Calculated properties

## Er3Cu3Sb4 (space group I-43d), (110) surface
r2SCAN+rVV10 results
surface energy: 1.32 J/m2

## C15H15I2NO4S2 (space group P-1)
r2SCAN+rVV10 results
principal EFG component Vzz at the N site: -11.3 ×10²¹ V/m²
quadrupole asymmetry parameter for nitrogen: 0.05
N quadrupolar coupling magnitude: 5.59 MHz
highest pure quadrupole resonance frequency of nitrogen: 4.27 MHz

## CaV2O6 (space group C2/c)
r²SCAN results
dν/dP of the highest-wavenumber mode: 5.3 cm-1/GPa
Grüneisen parameter of the highest-frequency mode: 0.20
lowest Grüneisen parameter among modes from 50 cm-1 upward: -3.3
K: 37 GPa
experimental value: CaV2O6 (C2/m): bulk modulus 49.1 GPa (powder, high-pressure synchrotron X-ray diffraction)

## BaO₁₂Sr₃Zr₄ (space group P4̄2m), +0.5% biaxial strain in the (001) plane
GGA-PBEsol results
calculated energy gap: 3.56 eV

## wurtzite CdSe, Cd self-interstitial
DD-RSH-CAM results
remark: further charges may be stable
zero-phonon energy for hole capture at a centre of charge +1: 1.83 eV
reorganisation energy λ for hole capture by a centre of charge +1: 0.50 eV
mean phonon energy Eph for capture of a hole by the +1 charge state: 17 meV
lower-bound Huang-Rhys factor for capture of a hole by the defect with charge +1: 29.4
classical activation barrier to radiationless hole capture at a centre of charge +1: 0.87 eV
luminescence peak if a centre of charge +1 captures a hole radiatively: 1.33 eV

## monoclinic AgCNS
r2SCAN + spin-orbit coupling results
valence-band spin-splitting energy: 0.00 meV
spin-splitting parameter α of the valence band: 0.00 eV Å
energy separation of the spin-split conduction bands: 0.00 meV
conduction band spin splitting parameter αc: 0.00 eV Å

## Mo₂Nb (space group I4/mmm)
r²SCAN results
Nb-4d N(EF) per eV per Nb atom: 0.38
Mo-4d N(EF) per eV per Mo atom: 0.35

## WSi₂/Si(110) metal-semiconductor junction, with interfacial Te
r2SCAN with HSE06 band edges results
remark: this method failed a lab check: a barrier's change on adding atoms
electron injection barrier: 0.144 eV
hole injection barrier: 0.975 eV